DFT results

[r2SCAN meta-GGA] PdPtSn₂ (P3̄m1, No. 164): atomic volume = 20.2 Å^3/atom
[DFT-LDA] sodium hydroxide (NaOH) (P2₁/m, No. 11): atomic volume = 9.3 Å^3/atom [measured: volume = 10.98 Å³/atom (diffraction)]
[r2SCAN meta-GGA] Tl₆TeI₄ (P4/mnc, No. 128): atomic volume = 39.7 Å^3/atom
[GGA-PBE] Ca3Pb (Pm-3m): atomic volume = 32.7 Å^3/atom